DFT results

Crystal & Symmetry & Case & expt. & Functional & Remark & VBM depth below vacuum [eV] \\
\hline
La$_3$AlO$_6$ (lanthanum aluminum oxide) & Cmc2$_1$ & (130) slab, O termination above La, from the bulk band edges & - & HSE & - & 5.50 \\
SnHgAg₂Te₂Se₂ & C2, #5 & (001)-oriented surface, top layer a half-occupied layer of Hg, then Te, from the bulk band edges & - & HSE & - & 5.45 \\
orthorhombic CsPbBr$_3$ & - & (010) slab, a half-occupied layer of Pb termination above Br, from the bulk band edges & CsPbBr3 (perovskite, Pnma): surface ionisation energy = 5.5 eV (film, ultraviolet photoelectron spectroscopy) & HSE & - & 5.25 \\
CsTa3O6(SeO3)2 & P-3m1 & (0001) surface, ending in half a plane of Cs over 3 O, from the bulk band edges & - & HSE & - & 6.40 \\
BaSr$_2$O$_3$ (barium strontium oxide) & Immm & (103) slab, BaSr$_2$O$_3$ termination above BaSr$_2$O$_3$, from the bulk band edges & - & r²SCAN & - & 3.42 \\
Cr$_2$O$_3$ (chromium oxide) & Immm & (010) slab, 7.7 Å film & - & GGA-PBEsol & not the ground state & 4.03 \\
In7GaO12 & C2/c & (001) surface, ending in InO2 over InGaO2, from the bulk band edges & - & HSE & - & 7.03 \\
BiSb2GaTe6 & P1 & sheet, 1 layer & - & r2SCAN+rVV10 & doubtful & 5.36 \\